Computed values

Calculations on the (001) surface of YbNi2Ge2 [I4/mmm] (ending in Ge over 2 Ni) with r²SCAN yield an electron work function of 4.55 eV.
With r²SCAN, we obtain for the (0001) surface of α-Ti [P63/mmc] (ending in Ti over Ti) an electron work function of 4.52 eV. In the lab, the (0001) surface of Ti (P63/mmc) shows a work function of 4.45 eV ((0001) face).
Calculations on a (30-1)-oriented surface of Hf2S3 [Cc] (terminated by Hf2S2.5 (out of Hf2S3) over Hf2S3) with r²SCAN yield an electron work function of 3.66 eV.
Calculations on a (101)-oriented surface of Sc3C4 [P4/mnc] (terminated by ScC over ScC and C) with r²SCAN yield an electron work function of 3.15 eV.
Calculations on a (10-14)-oriented surface of TiWC2 [R-3m] with r²SCAN yield an electron work function of 3.78 eV.
Calculations on the (10-14) surface of HfTiN2 [R-3m] with r²SCAN yield an electron work function of 2.35 eV.
Calculations on the (211) surface of ZrNi4As2 [P42/mnm] (ending in Ni over NiAs) with r²SCAN yield an electron work function of 4.51 eV.
Calculations on a (010) film of Au2Ag6Sb (about 13 Å thick (on the ordered crystal's own axes), with Hg for the outermost Ag) with r²SCAN yield an electron work function of 4.41 eV.
With r²SCAN, we obtain for a (110)-oriented surface of FeSi-type chromium monosilicide (terminated by a half layer of Si over CrSi) an electron work function of 4.47 eV. Experiment gives CrSi (P213) a work function of 3.47 eV (298 K).
With r²SCAN, we obtain for a (114)-oriented surface of Ca2Pt7InP3 [I-4m2] an electron work function of 4.49 eV.
With r²SCAN, we obtain for a (111)-oriented surface of CeNiC2 [Amm2] (terminated by C over C and Ce) an electron work function of 2.85 eV.
With r²SCAN, we obtain for the (110) surface of Y5ScCu4 [P4/mmm] (9.7 Å film) an electron work function of 3.11 eV.